Calculations on ScTiRhPt [F4̄3m] with r²SCAN yield a volume of 16 Å³ per atom.
With r2SCAN+D3(BJ), we obtain for WSBr4 [P-1] a volume of 29 Å³ per atom. When WSBr4 (P21/c) is measured, the volume is 29.21 Å³/atom (diffraction).